First-principles data

HSE run on tetragonal NaCaSbO4 (P4122, no. 91) finished: theoretical band gap = 4.47 eV
vdW-DF2 run on orthorhombic Cu5Ga (Cmmm, no. 65) finished: theoretical band gap = 0.00 eV
HISS run on ZrNiCuZn (F-43m) finished: theoretical band gap = 0.00 eV
r²SCAN+rVV10 run on rhombohedral KCmNb6Cl18 (R3, no. 146) finished: theoretical band gap = 1.20 eV
r²SCAN+rVV10 run on orthorhombic WMnFe3Ge (Amm2, no. 38) finished: theoretical band gap = 0.00 eV
HSE run on orthorhombic RbBi3O4I2 (Amm2, no. 38) finished: theoretical band gap = 2.59 eV
HSE run on orthorhombic C19H12N2O2 (C2221, no. 20) finished: theoretical band gap = 3.62 eV
GGA-PBEsol run on hexagonal Ni2Cu2InSb (P-6m2, no. 187) finished: theoretical band gap = 0.00 eV
HISS run on orthorhombic Ta2Mo (Fmmm, no. 69) finished: theoretical band gap = 0.00 eV
HSE run on triclinic AgIBr (P-1, no. 2) finished: theoretical band gap = 1.60 eV
HSE run on cubic ScCu4Cd (F-43m, no. 216) finished: theoretical band gap = 0.00 eV
HSE run on rhombohedral SrZrN2 (R-3m, no. 166) finished: theoretical band gap = 1.16 eV
PBEsol+SOC run on AlB2-type plutonium diboride, [0001] axis strained uniaxially by +1% (remark: not the ground state) finished: theoretical band gap = 0.00 eV
GGA-PBEsol run on hexagonal Mg3PN3 (P63/mmc, no. 194), at 6 gigapascals finished: theoretical band gap = 0.00 eV
HSEsol run on orthorhombic GeSc2S2Te2 (Imm2, no. 44) finished: theoretical band gap = 0.29 eV
r²SCAN run on monoclinic Mg8CoGa2 (C2/m, no. 12) finished: theoretical band gap = 0.00 eV
mBEEF run on trigonal CaCu2S2 (P-3m1, no. 164) finished: theoretical band gap = 1.79 eV
r²SCAN run on K2Li4Ac2BiSb3 (Cm) finished: theoretical band gap = 1.01 eV
r²SCAN+rVV10 run on rhombohedral TiSe2 (titanium diselenide) (R-3m, no. 166) finished: theoretical band gap = 0.00 eV [measured: TiSe2 (1T, normal state (1x1x1), P-3m1): band gap = 0.08 eV (300 K, ARPES)]
optB88-vdW run on SrInAlTe4, (100) film, film thickness ~12 Å, plane indexed on the ordered lattice, S replacing the outermost Te atoms finished: theoretical band gap = 1.30 eV
HSE run on MgZnGaSbN4 (Pc) finished: theoretical band gap = 2.23 eV
r²SCAN run on trigonal BaFeSbO6 (P312, no. 149), FM ordering finished: theoretical band gap = 1.27 eV
r²SCAN run on cubic Nb7Ru (Im-3m, no. 229) finished: theoretical band gap = 0.00 eV
HSE run on monoclinic Nb2NiGe2 (C2/m, no. 12) finished: theoretical band gap = 0.00 eV
HSE run on ThCr2Si2-type TlCo2Se2 (I4/mmm) finished: theoretical band gap = 0.86 eV
r²SCAN run on Ca2LaNbO6 (P21/c), +1% uniaxial strain along [001] finished: theoretical band gap = 3.79 eV
HSE run on orthorhombic Cs2BeTiS4 (Fddd, no. 70) finished: theoretical band gap = 3.20 eV
r²SCAN run on orthorhombic Y11Pt4Zn9 (Cmmm, no. 65) finished: theoretical band gap = 0.00 eV
r²SCAN-L run on trigonal CdSn2Se2Te (P3m1, no. 156), under biaxial strain of +1.5% in the (0001) plane (remark: doubtful: the gap is so narrow that the bands may be crossed or inverted) finished: theoretical band gap = 0.06 eV
r²SCAN run on Cs2TlPdF6 (Fm-3m) finished: theoretical band gap = 0.00 eV
HSE run on monoclinic KCoMoCl6 (C2, no. 5) finished: theoretical band gap = 3.29 eV
HSE run on hexagonal CrP2 (chromium diphosphide) (P-6m2, no. 187) (remark: doubtful) finished: theoretical band gap = 0.56 eV